formula; symmetry; system; method; compression modulus [GPa]; lab value
Lu2FeB6; Pbam; -; r²SCAN; 212; -
YRh2B2C; I4/mmm; -; r²SCAN; 214; -
SnAsSe₄; C2/m; -; r²SCAN+rVV10; 32; -
LaMgGa₃; I4̄m2; -; r²SCAN; 67; -
CuSnSb; P3m1; -; rVV10; 26; -
NdAg2Si2; I4/mmm; -; r²SCAN; 102; -
YNi₆P₄; P6̄m2; -; r²SCAN; 181; -
CoPt₂O₆; P3̄1m; -; r²SCAN+U; 162; -
Nb4C3N; R-3m; -; LDA; 336; -
Mg₄Sc₃S₈; C2/m; -; r²SCAN; 82; -
HfNiAs; P63/mmc; -; PBEsol; 172; -
o-Fe₇C₃; Pnma; -; r²SCAN; 244; Fe7C3 (hexagonal, ferromagnetic, P63mc): bulk modulus = 201 GPa (300 K, powder XRD in diamond-anvil cell and multi-anvil press)
Ga₂BiSb; P4̄m2; -; r²SCAN; 48; -
LaMgCuIn; F4̄3m; -; r²SCAN; 58; -
MgGa₈Al₂; P1̄; -; r²SCAN; 57; -
Mg2PdAgGeSb; Pmm2; -; r²SCAN+rVV10; 79; -
BaPtSi₂; Pmmn; -; r²SCAN; 74; -
SrLaZnIn; F-43m; -; r²SCAN; 40; -
V₆MnGe; Pmna; -; r²SCAN; 175; -
Mn₂Pt₂AlSi; P2₁/m; -; r²SCAN; 125; -
LiVPtZn; F4̄3m; on the lattice of LiNbPtZn; N12; 97; -
Ga3AsTeSe2; Cm; -; r²SCAN+rVV10; 45; -
Mg₄TaRh₅; P4/mmm; -; r²SCAN; 139; -
Zr₂AgGa₃; Cm; -; r²SCAN; 121; -